According to r²SCAN, hexagonal ScCuAl (P$\bar{6}$2m) has a 3d-projected electron count per Sc site in the occupied bands of 1.9, a band center ε_3d − E$_F$ of occupied Sc states of -1.88 eV, a 3d-projected electron count per Cu site in the occupied bands of 9.7, a band center ε_3d − E$_F$ of occupied Cu states of -3.67 eV, a 3p-projected electron count per Al site in the occupied bands of 2.7 and a band center ε_3p − E$_F$ of occupied Al states of -2.77 eV. At the PBEsol level, CuAl2-type FeGe$_2$ (pressurized to 9 GPa) shows a net magnetization of 0.32 μ_B/atom. At the r²SCAN level, tetragonal Sr$_5$In$_3$ (I4/mcm) shows a mean atomic volume of 39.8 A^3/atom. As measured, it has a volume of 39.25 Å³/atom (diffraction). According to r²SCAN, orthorhombic Li$_2$AlH$_5$ (Cmcm) has an energy above hull (E$_{hull}$) of 20 meV atom⁻¹, a cohesive energy E$_c$ of 2.58 eV atom⁻¹ and a density of 1.01 g/cm³. According to r²SCAN, monoclinic Pa$_2$N$_3$F (C2/m) has a mean net atomic charge of Pa from Bader analysis of 2.70 e, a mean net atomic charge of N from Bader analysis of -1.53 e and a mean net atomic charge of F from Bader analysis of -0.80 e. At the r2SCAN+rVV10 level, melt-quenched amorphous Ti$_{0.65}$Pb$_{0.19}$Nb$_{0.16}$O$_{1.89}$ (remark: a learned potential made the glass) shows an electronic dielectric constant of 5.37 and a total static dielectric constant of 33.3. According to r²SCAN, tetragonal Rb$_2$SrRu$_2$O$_7$ (I4/mmm) has a Ru–O nearest-neighbor distance of 1.84 Å, a Sr–O nearest-neighbor distance of 2.71 Å and a Rb–O nearest-neighbor distance of 2.79 Å. At the LDA level, orthorhombic V$_2$In (Cmcm) shows a mean atomic volume of 14.9 A^3/atom. According to r2SCAN+rVV10, triclinic C$_{11}$H$_{10}$BrN$_3$O (P$\bar{1}$) has an average Bader volume per C atom of 9.9 Å3, an average Bader volume per H atom of 6.0 Å3, an average Bader volume per O atom of 18.3 Å3, an average Bader volume per N atom of 12.3 Å3 and an average Bader volume per Br atom of 35.1 Å3. At the r2SCAN + spin-orbit coupling level, orthorhombic CoRh$_6$Pt$_5$ (Immm) shows a spin part of the magnetisation of 0.42 T. According to r2SCAN with HSE06 band edges, orthorhombic SrY$_2$O$_4$ (Pnma) has a p-type doping limit above the VBM of 0.78 eV and a depth of the n-type pinning level below E$_C$ of 0.34 eV. At the r2SCAN+rVV10 level, a film of tetragonal TiAlN$_2$ (001) [rock salt (100)] on tetragonal SnO (001) shows a shortest film–substrate distance of 2.45 Å and a dipole-induced potential shift at the interface of -2.57 eV. At the HSE06 level, monoclinic Li$_2$Mn$_2$C$_{12}$O$_{12}$·2H$_2$O (P2$_1$/c) shows a calculated minimum direct band gap of 4.19 eV. At the r2SCAN+rVV10 and r2SCAN level, monoclinic Ba$_2$GeTe$_2$S$_2$ (P2$_1$/m) shows a centre of the most intense infrared absorption band of 250 cm^-1, an IR intensity of the most intense mode of 300 km/mol, a total intensity of the IR-active modes of 1490 km/mol and a highest LO frequency of the IR-active modes of 390 cm^-1. At the r²SCAN level, Fe4PtAl5 (P4/mmm) (remark: metallic, and in good metals electrons carry most of the heat) shows a B/G of 1.53, a longitudinal sound velocity v$_L$ of 5.60 km s⁻¹, a shear sound velocity of 3.31 km s⁻¹, a mean acoustic wave velocity of 3.67 km s⁻¹, a Θ$_D$ of 468 K and a minimum lattice thermal conductivity of 1.2 W/m·K. At the r²SCAN level, orthorhombic Sc$_2$CoAuGa$_4$ (Amm2) shows a scandium 3d density of states at the Fermi energy per eV per scandium atom of 0.57, a cobalt 3d density of states at the Fermi energy per eV per cobalt atom of 0.87, a gold 5d density of states at the Fermi energy per eV per gold atom of 0.062, a gallium 4s density of states at the Fermi energy per eV per gallium atom of 0.018 and a gallium 4p density of states at the Fermi energy per eV per gallium atom of 0.20.